Q: What does r²SCAN+U give for ZnNiCoF₆ (P3̄1c)?
A: The single-axis rms displacement u_rms (Zn, 0 K) is 0.042 Å, the single-axis rms displacement u_rms (Ni, 0 K) is 0.040 Å, the single-axis rms displacement u_rms (Co, 0 K) is 0.042 Å and the single-axis rms displacement u_rms (F, 0 K) is 0.060 Å.

Q: What does HSE06 with spin–orbit coupling give for electron carriers in BaCa₂O₃ (P3̄m1)?
A: The thermoelectric power at 300 K and a carrier density of 1e+18 cm⁻³ is -540 μV/K, the thermoelectric power at 300 K and a carrier density of 1e+19 cm⁻³ is -344 μV/K, the thermoelectric power at 300 K and a carrier density of 1e+20 cm⁻³ is -161 μV/K and the thermoelectric power at 300 K and a carrier density of 1e+21 cm⁻³ is -46 μV/K.

Task: estimate the DFT-r2SCAN result for MnFe₃Al₂ (Cmmm).
Answer: single-crystal elastic constant C44 72.4 GPa, single-crystal elastic constant C55 136 GPa and single-crystal elastic constant C66 145 GPa

Q: What does r²SCAN+rVV10 with HSE06 band edges give for the Cr₃Si(100)/Lu₂O₃(100) interface (remark: this method failed a lab check: a barrier's change between two metals on one substrate)?
A: The barrier height Φ_Bn is 1.71 eV and the barrier height Φ_Bp is 4.00 eV.

Q: What does r²SCAN+rVV10 give for Mn₃RhTe₈ (R3̄m)?
A: The cell volume per atom is 27 Å³/atom.

Q: What does r²SCAN+rVV10 give for a neutral Zn vacancy in BaZn2O3 (Immm)?
A: The vacancy-induced change in total magnetic moment is 0.00 μB.

Q: What does PET-OMat-S (machine-learned potential) give for WRu2 (P63/mmc)?
A: The formation enthalpy is 0.1 eV atom⁻¹.

Q: What does DFT-r2SCAN give for the complex formed by Hf-site Sc and Hf-site Sr in polar orthorhombic hafnium(IV) oxide (Pca2₁)?
A: The complex binding energy ((Sc(Hf)–Sr(Hf))⁰ from Sc(Hf)⁰ + Sr(Hf)⁰, > 0 is attractive) is 0.69 eV, the complex binding energy ((Sc(Hf)–Sr(Hf))⁻ from Sc(Hf)⁻ + Sr(Hf)⁰, > 0 is attractive) is 0.57 eV and the complex binding energy ((Sc(Hf)–Sr(Hf))³⁻ from Sc(Hf)⁻ + Sr(Hf)²⁻, > 0 is attractive) is -0.29 eV.

Task: estimate the DFT-HSE06 result for Ca₂AuAs (Fm3̄m).
Answer: theoretical energy band gap 0.3 eV

Task: estimate the DFT-PBEsol result for magnesium scandium selenide (P4̄2m).
Answer: lowest zone-center optical phonon frequency (negative if imaginary) 59.21 cm^-1, ε_∞ (isotropic average) 5.686, n_avg (long-wavelength limit, mean over directions) 2.385 and birefringence (n_e − n_o) -0.101

Q: What does DFT-r2SCAN give for the (0001) surface of Tl2Se (P-3m1)?
A: The E_surf is 0.1 J/m2.

Q: What does DFT-r2SCAN give for a chalcopyrite zinc tin diarsenide(110) slab?
A: The E_surf is 0.7 J/m2.

Q: What does r²SCAN+rVV10 give for Cr₂VTe₄ (C2/m)?
A: The maximum on-site magnetic moment is 3.31 μB, the magnetisation μ_0M is 0.61 T, the magnitude of the spin polarization at the Fermi level is 98 % and the E(lowest non-FM order) − E(FM) is 12 meV per magnetic atom.

Task: estimate the MS1 result for Hg₇In (Fm3̄m).
Answer: density of states within about 0.2 eV of the Fermi energy 0.244 states/eV per atom

Task: estimate the r²SCAN+rVV10 result for CsAg₂TiCl₈ (P1̄).
Answer: electron effective mass m* 3.60 m_0

Q: What does DFT-r2SCAN give for Fr₂LiRh₃F₁₂ (R3̄m)?
A: The minimum Rh–F interatomic distance is 1.96 Å, the minimum Li–F interatomic distance is 2.03 Å and the minimum Fr–F interatomic distance is 3.09 Å.

Q: What does TM give for the (11-20) surface of In2Al2N3P (P3m1) (8.5 Å film)?
A: The surface ionization energy is 4.6 eV.

Q: What does DFT-r2SCAN give for MnFe₆Co₅ (Cmmm)?
A: The magnetisation μ_0M is 2.47 T and the DOS spin polarization at E_F is -45 %.

Q: What does r²SCAN+rVV10 with HSE06 band edges give for Pnma YAlO3(100) on C2/c LiTa3O8(110)?
A: The valence band offset of YAlO₃ with respect to LiTa₃O₈ is 0.71 eV and the conduction band offset of YAlO₃ with respect to LiTa₃O₈ is 3.16 eV.

Task: estimate the DFT-r2SCAN result for ScTiCu₄ (P4/mmm).
Answer: d ln μ/d ln V of the magnetic moment μ 1.08 and incompressibility K 131 GPa

Task: estimate the DFT-HSE06 result for ε-dititanium nitride (P4₂/mnm) ((100) plane strained biaxially by -2.4%).
Answer: theoretical energy band gap 0.0 eV

Task: estimate the DFT-HSE06 result for the (010) face of Cu₂VO₃(PO₄) (Cm) (Cu termination above 2 O, from the bulk band edges).
Answer: surface ionization energy 8.7 eV

Task: estimate the r²SCAN with HSE06 band edges result for Al on Si's site in Cu2ZnSiS4 (Pc) (in the growth that favours it most).
Answer: formation energy in the 0 charge state with the Fermi level at the valence band maximum 1.18 eV and formation energy in the -1 charge state with the Fermi level at the valence band maximum 1.35 eV

Q: What does DFT-r2SCAN give for an YCuAs₂(102) slab (P4/nmm) (CuAs termination above Y)?
A: The E_surf is 0.9 J/m2.

Task: estimate the LDA+U result for rock salt zinc monoxide (+0.75% strain applied along the [001] axis).
Answer: cell volume per atom 9 Å³/atom
In experiments on unstrained ZnO (P63mc), the volume is 11.90 Å³/atom (298 K, diffraction).

Q: What does HSE06 with spin–orbit coupling give for free holes in SrLaCuTe₂S (Cmcm)?
A: The (S²σ/τ)_max at T = 300 K is 5.4 ×10¹⁰ W/(m K² s), the (S²σ/τ)_max at T = 600 K is 15 ×10¹⁰ W/(m K² s) and the (S²σ/τ)_max at T = 900 K is 27 ×10¹⁰ W/(m K² s).

Q: What does DFT-r2SCAN give for Ca₂CuZn₆ (P3̄m1)?
A: The formation enthalpy is -0.2 eV atom⁻¹.

Task: estimate the DFT-HSE06 result for the (10-10) surface of CaIrSn (P-62m) (18.6 Å film).
Answer: density of states within about 0.2 eV of the Fermi energy 0.317 states/eV per atom

Q: What does DFT-r2SCAN give for V₄AuInC₂ (P6̄m2)?
A: The average Bader charge of V is 1.27 e, the average Bader charge of Au is -0.88 e, the average Bader charge of In is -0.52 e and the average Bader charge of C is -1.84 e.

Task: estimate the Boltzmann equation in r²SCAN result for CuIn₃P₂Te₂ (P4̄m2).
Answer: fraction of the phonon thermal conductivity carried by interband tunneling at 300 K (r2SCAN BTE) 0.41 %, κ_L,max/κ_L,min at 300 K (r2SCAN, BTE) 1.66, smallest eigenvalue of the κ_L tensor at 300 K (r2SCAN-BTE) 7.83 W/m-K, mean phonon Γ/ω at 300 K (r2SCAN BTE) 0.73 % and r2SCAN direction-averaged lattice thermal conductivity κ_L at 300 K 11.3 W/m-K

Task: estimate the r²SCAN+rVV10 with HSE06 band edges result for the TaSe₃(001)/ferroelectric orthorhombic HfO₂(110) interface (remark: this method failed a lab check: a barrier's change between two metals on one substrate).
Answer: barrier height Φ_Bn 4.44 eV and barrier height Φ_Bp 1.60 eV

Task: estimate the the study of a defect (r²SCAN, along one configuration coordinate) result for Ag-site Ni in Ag₂CdSiS₄ (Pmn2₁).
Answer: defect emission linewidth (FWHM) at T = 300 K 0.28 eV and defect Huang-Rhys factor S 6.1